Calculated properties

According to r2SCAN+U, nickel tungsten oxide (NiWO4) (Cmcm, No. 63) has a formation energy of -1.87 eV/atom. Experiment gives NiWO4 (P2/c) a formation enthalpy of -1127 kJ/mol, or -1.947 eV/atom.
According to DFT-HSE06, Li3LuBi2 (P-3m1) has a calculated band gap of 0.11 eV.
According to DFT-r2SCAN, KVWO6 (Cc) has a volume of 14.7 Å³/atom.
According to DFT-r2SCAN, Pd2AuAgSn (P3m1) has a resistivity times mean free path, ρλ (along c) of 14.37 10⁻¹⁶ Ω m².
At the DFT-r2SCAN level, Cs1 O8 P2 Ru1 (C2/m, No. 12) shows a lead of parallel spins over the best other order of -66 meV per magnetic atom.
At the DFT-r2SCAN level, B1 F6 Li3 (P-3m1, No. 164) shows a density of 2.16 g/cm³, an energy above competing phases of 122 meV/atom and a cohesive energy of 4.67 eV/atom.
According to DFT-r2SCAN, BaGa2H2 (P-3m1) has a net magnetic moment of 0.00 μB/atom.
According to DFT-PBEsol, ordered ScIn0.5Ga0.5O3 (R3, No. 146) has a lattice constant a of 5.291 Å, a lattice constant c of 13.97 Å, a density of 5.448 g/cm³, a mean distance to the nearest neighbour of 2.015 Å, a shortest distance from O to its first shell of neighbours of 1.962 Å and a longest distance from O to its first shell of neighbours of 2.261 Å.